Calculated properties

cubic LaCuO3 (space group Im-3) | r2SCAN | mass density 7.30 g/cc | formation energy with respect to competing phases 15 meV/atom | cohesion energy 5.52 eV/atom
spinel Cu2GeO4 | r2SCAN | mass density 5.79 g/cc | cohesion energy 4.47 eV/atom
γ-TiAl, external pressure of 8 GPa | PBEsol | relative volume variation -5.757 %
orthorhombic CoPd2Se2 (space group Ibam) | r2SCAN | enthalpy of formation -0.25 eV/atom
beta-Sn (space group I41/amd), (001) biaxial strain, ε = +2.4% | PBE+D3(BJ) (remark: doubtful) | strain-induced change in total energy 7.183 meV/atom
tetragonal LiClO2 (space group P42/ncm) | r2SCAN+rVV10 | calculated band gap 2.95 eV
monoclinic La3CoSb4Te2 (space group P21/m) | r2SCAN (remark: the magnetic order is undecided) | net magnetic moment μ 0.13 μB/atom
tetragonal IrGa3 (space group P42/mnm) | PBEsol | mass density 9.58 g/cc | DOS(EF) 0.05 per eV per atom
rhombohedral SmDyCuCoO6 (space group R3) | a learned potential, quasi-harmonic to first order, on a structure that the potential relaxed and DFT didn't | MLIP-predicted CLTE at T = 300 K, averaged over the three axes 9.3 ×10⁻⁶ K⁻¹ | mean αL (ML potential, 300–1000 K) 11.4 ×10⁻⁶ K⁻¹ | thermodynamic Grüneisen parameter at 300 K computed with a machine-learned interatomic potential 1.43 | thermal pressure coefficient at 300 K from a machine-learning potential 4.47 MPa/K | a-axis CTE at 300 K (MLIP) 6.8 ×10⁻⁶ K⁻¹ | linear thermal expansivity parallel to b at T = 300 K (machine-learned force field) 6.8 ×10⁻⁶ K⁻¹
beta-NaFeO2-type MgSiN2 | HSE06 | V/N 10.6 Å^3/atom
cubic BeTe (space group F-43m) | GW (G0W0@PBEsol) | calculated Eg (direct) 4.628 eV [measured: smallest direct gap 4.1 eV (298 K)]
GeSSe (space group P3m1), sheet, 3 layers | PBE+D3(BJ) | cleaving energy 0.39 J m-2
WMoC (space group I41md) | PBEsol (remark: without LO-TO splitting) | ω_max(Γ) 743 cm⁻¹
cubic HfNiGe (space group F-43m), in the TiNiGe lattice | vdW-DF2 | largest atomic spin magnetic moment 0.000 Bohr magnetons
hexagonal Ca2PtZnGe2 (space group P-6m2) | r2SCAN+rVV10 | mass density 6.23 g/cc | formation energy with respect to competing phases 56 meV/atom | cohesion energy 4.14 eV/atom | DOS(EF) 0.70 per eV per atom
antifluorite Mg2Sn | SCAN | V/N 25.7 Å^3/atom [measured: volume 25.73 Å³/atom (diffraction)]
trigonal ordered Mg0.5Cd0.5O2H2 (space group P-3m1) | r2SCAN+rVV10, averaged at 300 K | avg. mh* 3.26 mₑ
monoclinic ordered LiTa0.5Nb0.5O3 (space group C2), +3.6% strain applied along the [010] axis | HSE06@PBE | calculated band gap 5.72 eV
rhombohedral GaBAs2 (space group R3m) | PBEsol | V/N 18.2 Å^3/atom
monoclinic Hf2VS6 (space group C2/m), two-dimensional structure, 1-layer-thick film | PBE+D3(BJ) | cleaving energy 0.44 J m-2
monoclinic ThHfO4 (space group C2/c) | HSE06 | calculated Eg^dir 6.53 eV
trigonal Ba2TiSnS6 (space group P-3m1) | HSE06 | calculated Eg^dir 1.51 eV
hexagonal GdFe3CoB (space group P6/mmm) | r2SCAN | enthalpy of formation -0.16 eV/atom
monoclinic LiLa2SbO6 (space group P21/c) | r2SCAN | V/N 12.9 Å^3/atom [measured: volume 12.81 Å³/atom (diffraction)]